r2SCAN + SOC run on Ru2PtBa6O12Cl2 (space group P-3m1, no. 164) finished: MCA constant = -0.60 MJ/m³, magnetic anisotropy energy (MAE) = -0.83 meV per magnetic atom
OFR2 run on L12 Rh3Th finished: ΔE_f = -0.68 eV atom⁻¹ [experiment: formation enthalpy = -241 kJ/mol (high-temperature direct synthesis calorimetry)]
PBEsol run on GaAlNaLiS4 (space group I-4, no. 82) finished: bulk modulus B_0 = 41 GPa
r²SCAN run on PdIr5W2 (space group Amm2, no. 38) finished: tungsten 5d occupation number per atom = 4.8, normalized first moment of the occupied W 5d projected density of states about E_F = -3.96 eV, iridium 5d occupation number per atom = 7.9, normalized first moment of the occupied Ir 5d projected density of states about E_F = -4.04 eV, palladium 4d occupation number per atom = 9.1, normalized first moment of the occupied Pd 4d projected density of states about E_F = -4.40 eV
TPSS run on trirutile-type Ta2MgO6, ε_biax = -4.5% in the (001) plane finished: directionally averaged hole effective mass (harmonic mean) = 1.752 m₀, energy relative to the unstrained structure = 52.12 meV/atom, average in-plane normal stress (+ tensile, − compressive) = -16.27 GPa
r²SCAN run on Zr8CN2 (space group C2/m) finished: avg. Bader charge (Zr) = 0.78 e, avg. Bader charge (C) = -2.31 e, avg. Bader charge (N) = -1.97 e
r2SCAN+rVV10 with HSE06 band edges run on MoWSe4 (space group P-6m2, no. 187), Re-for-W substitution finished: zero-phonon line energy E_ZPL for capture of a hole by the defect with charge 0 = 1.07 eV, d_FC (hole capture, initial charge state 0) = 0.20 eV, mean phonon energy E_ph for capture of a hole by the 0 charge state = 16 meV, lower bound to the Huang-Rhys S factor for hole capture at a centre in charge state 0 = 12.1, classical hole capture barrier (q = 0) = 0.95 eV, luminescence peak if a centre of charge 0 captures a hole radiatively = 0.87 eV
r2SCAN+U run on CrGaSbO6 (space group P4_2nm, no. 102) finished: largest spin magnetic moment in an atom-centered sphere = 1.75 Bohr magnetons, energy of the most stable non-altermagnetic spin configuration with respect to the most stable altermagnetic one = -6.7 meV per magnetic atom